Calculations on a neutral oxygen vacancy defect (v(O)) in cubic Mo2O4Zn (space group No. 227) (O-rich conditions) with r2SCAN+U yield a change in net magnetisation of 0.0 Bohr magnetons.
Calculations on hexagonal Nb3NiSe6 (space group No. 182) with DFT-r2SCAN yield an electron occupation of the 3d subshell per nickel atom of 8.6, an occupied Ni 3d band center relative to the Fermi level of -2.61 eV, an electron occupation of the 4d subshell per niobium atom of 4.2, an occupied Nb 4d band center relative to the Fermi level of -2.71 eV, an electron occupation of the 4p subshell per selenium atom of 4.4 and an occupied Se 4p band center relative to the Fermi level of -3.58 eV.
Calculations on tetragonal CoEuFeP2 (space group No. 119) with rMS-RPBEl yield an average DOS within approximately ±0.2 eV of the Fermi level of 0.675 states/eV per atom, a spin polarisation near the Fermi level of 35.44 % and a maximum site-projected spin moment of 6.530 Bohr magnetons.
With DFT-r2SCAN, we obtain for tetragonal B2PbTe4 (space group No. 97) an atomic volume of 27.8 Å³/atom.
With r2SCAN+rVV10, we obtain for tetragonal Au3MgSb4Sr2 (space group No. 115) a reflectance (λ = 450 nm) of 45 %, a reflectance (λ = 550 nm) of 44 %, a reflectance (λ = 633 nm) of 43 % and a reflectance (λ = 650 nm) of 42 %.
With DFT-r2SCAN, we obtain for orthorhombic GaRh5Sc6 (space group No. 71) a NN Sc–Rh separation of 2.77 Å and a NN Sc–Ga separation of 2.82 Å.
Calculations on hexagonal MoN (space group No. 194) (sheared by +4.5% between the [0001] and [11-20] axes) with r2SCAN+SOC yield an average DOS within approximately ±0.2 eV of the Fermi level of 0.368 states/eV per atom, a strain-induced change in total energy of 14.58 meV/atom and a shear stress τ of 10.40 GPa.
With r2SCAN+rVV10, we obtain for monoclinic Cl6HgLi4 (space group No. 8) a NN Li–Cl separation of 2.43 Å and a NN Hg–Cl separation of 2.54 Å.
Calculations on orthorhombic Ba3GeS5 (space group No. 62) (T/K = 300) with r2SCAN+rVV10 yield a phonon frequency at which cumulative κ_lat reaches 50% of the total of 32 1/cm and a phonon frequency at which cumulative κ_lat reaches 90% of the total of 86 1/cm.
With DFT-r2SCAN, we obtain for orthorhombic Ca2Cu2In (space group No. 65) a Ca-3d N(E_F) per eV per Ca atom of 0.46, a Cu-3d N(E_F) per eV per Cu atom of 0.071, an In-5s N(E_F) per eV per In atom of 0.042 and an In-5p N(E_F) per eV per In atom of 0.90.
With r2SCAN+rVV10, we obtain for monoclinic K2S6Sb2U (space group No. 12) an electron effective mass along [100] of 8.9 m_0 and an electron effective mass along [010] of 12 m_0.
With r2SCAN+U, we obtain for LiCaPuF8 (space group C2) a J_s of 0.24 T.
Calculations on a (0 0 1)-oriented rutile-type F2Pd surface (space group No. 136) (3.5 Å slab) with WC (remark: doubtful) yield a WF of 5.60 eV.
With DFT-PBEsol, we obtain for orthorhombic LaN3W (space group No. 63) a VRH shear modulus G of 59.06 GPa, an isotropic Young's modulus in the Voigt–Reuss–Hill (VRH) scheme of 155.1 GPa, a highest zone-center phonon frequency of the computed cell of 939.5 1/cm, a VRH Poisson's ratio of 0.313, a longitudinal wave speed c_L in a polycrystal of 5.171 km s⁻¹ and a speed of sound (shear waves, polycrystal) of 2.699 km s⁻¹.
With r2SCAN+rVV10, we obtain for orthorhombic Cd4Se3Te (space group No. 25) (T/K = 300) a phonon frequency at which cumulative κ_lat reaches 50% of the total of 24 1/cm and a phonon frequency at which cumulative κ_lat reaches 90% of the total of 65 1/cm.
Calculations on Cs2RbHg12As9 (space group Cmmm) with DFT-PBEsol yield a calculated electronic band gap of 0.00 eV.
With r2SCAN+rVV10, we obtain for tetragonal Br2CdCl2Cs2 (space group No. 139) a F_vib(50 K) of 16 meV/atom, a F_vib(100 K) of 7 meV/atom, a F_vib(200 K) of -26 meV/atom, a F_vib(298 K) of -70 meV/atom, a F_vib(600 K) of -251 meV/atom and a F_vib(1000 K) of -551 meV/atom.
With revPBE0, we obtain for orthorhombic CuLaO3 (space group No. 40) an atomic volume of 14.1 Å³/atom. In the lab, CuLaO3 (P4/mmm) shows a volume of 11.59 Å³/atom (diffraction).
Calculations on KVN2 (space group Pbca) with DFT-r2SCAN yield an atomic volume of 15.7 Å³/atom.
With DFT-r2SCAN, we obtain for trigonal AsBaHMg (space group No. 156) a bulk modulus (K) of 37.5 GPa.
Calculations on BaMgAu2V2O8 (space group P-3) with DFT-PBEsol yield a lowest optical phonon frequency at Γ (imaginary shown as negative) of -35.74 1/cm, a one-third of the trace of the high-frequency dielectric tensor of 5.880, an orientationally averaged refractive index in the long-wavelength limit of 2.425 and a birefringence Δn (n_e − n_o) of -0.193.
Calculations on orthorhombic AgMnTe2Tl (space group No. 22) (at 0.5 gigapascals) with DFT-PBEsol yield a maximum site-projected spin moment of 3.890 Bohr magnetons.
Calculations on orthorhombic CaMgO5Zn3 (space group No. 44) with DFT-HSE06 yield a calculated lowest direct band-gap energy E_dir of 3.136 eV and a hole effective mass (harmonic mean over directions) of 2.147 m_0.
With DFT-HSE06, we obtain for C16H14Br2N2 (space group P21/c) a calculated electronic band gap of 4.05 eV.